DFT results

- alpha-V2O5 [Pmmn]: HSEsol calculated widest DOS gap near the Fermi level E$_{F}$ 3.598 eV, calculated energy separation between the highest filled and lowest empty states 3.598 eV; vs experimental value: optical gap = 2.35 eV (layered bulk V2O5, optical measurement from earlier literature)
- GeB$_{4}$O$_{7}$ [#31]: DFT (r2SCAN) average on-site IFC (Ge) 148 N/m, average on-site IFC (B) 504 N/m, average on-site IFC (O) 420 N/m
- Bi2PdO4 [P4/ncc]: hybrid DFT (HSE06) calculated energy band gap 1.55 eV
- B$_{4}$PAsSb$_{2}$ [#38]: PET-OMAD-S (machine-learned potential) min. optical phonon freq. at Γ (imag. as negative) 89.57 cm⁻¹, mean phonon thermal conductivity κ$_{ph}$ at a temperature of 300 K 133.6 W m-1 K-1, mean phonon thermal conductivity κ$_{ph}$ at room temperature, excluding phonon-isotope scattering 152.6 W m-1 K-1
- ZnNi$_{9}$O$_{10}$ (zinc nickel oxide) [#2]: r²SCAN+U u$_{rms}$(Zn) along a at 298 K 0.068 Å, root-mean-square displacement of zinc atoms along b at 298 K 0.068 Å, rms displacement of Zn along c at 298 K 0.068 Å, u$_{rms}$(Ni) along a at 298 K 0.060 Å, root-mean-square displacement of nickel atoms along b at 298 K 0.061 Å, rms displacement of Ni along c at 298 K 0.060 Å
- ordered Mg$_{0.4}$Cd$_{0.6}$Te$_{0.2}$S$_{0.8}$ [#119], point defect v$_{\mathrm{Cd}}$, 4e (0, 0, 0.19), under optimal growth conditions for forming this defect: r²SCAN+rVV10 with HSE06 band edges (remark: further charges may be stable) defect formation energy ΔH$_{D}$,q (q = +2, E$_{F}$ = E$_{V}$) 1.95 eV, defect formation energy ΔH$_{D}$,q (q = -1, E$_{F}$ = E$_{V}$) 1.82 eV, defect formation energy ΔH$_{D}$,q (q = -2, E$_{F}$ = E$_{V}$) 3.09 eV
- LiIrGe (lithium iridium germanide) [#129]: DFT (r2SCAN) volume-specific absorption cross-section σ$_{abs}$/V of a small sphere in H₂O (400–700 nm) 12 μm²/μm³, volume-specific absorption cross-section σ$_{abs}$/V of a small sphere in H₂O (700–1350 nm) 3.3 μm²/μm³
- MoSiGe [P3212], +1.5% biaxial strain in the (11-20) plane: PET-MAD-S 1.6 (machine-learned potential) volume 14.4 Å³/atom
- P4mm PbTiO3(210) on C2/c Li3TaO4(001): r²SCAN+rVV10 with HSE06 band edges E$_{v}$(PbTiO$_{3}$) - E$_{v}$(Li$_{3}$TaO$_{4}$) 1.60 eV, E$_{c}$(PbTiO$_{3}$) - E$_{c}$(Li$_{3}$TaO$_{4}$) -1.70 eV
- Rb$_{3}$Al$_{2}$(PO$_{4}$)$_{3}$ [#36]: DFT (r2SCAN) Rb phonon band center 77 cm⁻¹, Al phonon band center 490 cm⁻¹, P phonon band center 645 cm⁻¹, O phonon band center 506 cm⁻¹
- α-quartz SiO2 [P3221], S on O's site next to interstitial Li: hybrid DFT (HSE06) (remark: S_O–Li_i(+1) is lower with its parts further apart) pair binding energy (Fermi level in the middle of the gap, positive = bound) -0.51 eV
- Al$_{2}$SbTe$_{4}$ [#126]: r²SCAN+rVV10 first-neighbor distance r(Al–Te) 2.63 Å, minimum Sb–Sb interatomic distance 3.05 Å
- KTP-type rubidium titanyl phosphate, point defect Cl$_{\mathrm{O}}$, Wyckoff position 4a (0.22, 0.55, 0.68): r²SCAN with HSE06 band edges zero-phonon line (ZPL) for hole capture at q = 0 3.87 eV, reorganisation energy λ for hole capture by a centre of charge 0 0.88 eV, mean phonon energy E$_{ph}$ for capture of a hole by the 0 charge state 92 meV, Huang–Rhys factor (lower bound) for hole capture in the 0 charge state 9.5, classical barrier for nonradiative hole capture in charge state 0 2.54 eV, free-to-bound emission peak (radiative hole capture, initial q = 0) 2.99 eV
- FeB-type zirconium monosilicide: DFT (r2SCAN) (remark: without LO-TO splitting) top zone-centre optical mode 396 cm⁻¹
- Hf$_{2}$ZrInB (hafnium zirconium indium boride) [#123]: DFT (r2SCAN) Fermi-level density of states 0.49 per eV per atom
- zinc contact to silicon(110): r²SCAN with HSE06 band edges n-type Schottky barrier height 0.609 eV, p-type Schottky barrier height 0.510 eV; vs experimental value: Zn on Si: Schottky barrier for electrons = 0.75 eV ((111) face, n-type, polycrystalline contact, C-V), Schottky barrier for holes = 0.5 eV (p-type)
- MgNi intermetallic [#194]: DFT (r2SCAN) N_3d(E$_{F}$) of Ni in states/(eV·Ni atom) 0.76
- hafnium indium carbide [#160]: r²SCAN+SOC (remark: doubtful: it includes the strain energy of another functional's geometry) formation enthalpy -0.82 eV/atom
- AgZn$_{2}$InTe$_{4}$ (silver zinc indium telluride) [#121], point defect v$_{\mathrm{Te}}$, in the growth regime where the defect forms most readily: r²SCAN+rVV10 with HSE06 band edges midgap formation energy 1.97 eV
- amorphous Si$_{29.8}$Sr$_{5.3}$O$_{64.9}$: r²SCAN+rVV10 (remark: a learned potential made the glass) average Z*(O) -1.65 e, average Z*(Si) 3.18 e, average Z*(Sr) 2.41 e
- cesium bismuthide [#225]: r²SCAN+rVV10 first-neighbor distance r(Cs–Bi) 3.99 Å, minimum Cs–Cs interatomic distance 3.99 Å
- magnesium boron nitride [#123], point defect N$_{\mathrm{B}}$: r²SCAN with HSE06 band edges (remark: further charges may be stable) (-2/0) defect level above the top of the valence band 1.09 eV, (-2/0) defect level below the bottom of the conduction band 0.17 eV
- FeAsSe [#14]: DFT-PBEsol min. optical phonon freq. at Γ (imag. as negative) 117.8 cm⁻¹
- La$_{3}$RuGe (lanthanum ruthenium germanide) [#6]: DFT (r2SCAN) first-neighbor distance r(La–Ru) 2.35 Å, first-neighbor distance r(La–Ge) 3.03 Å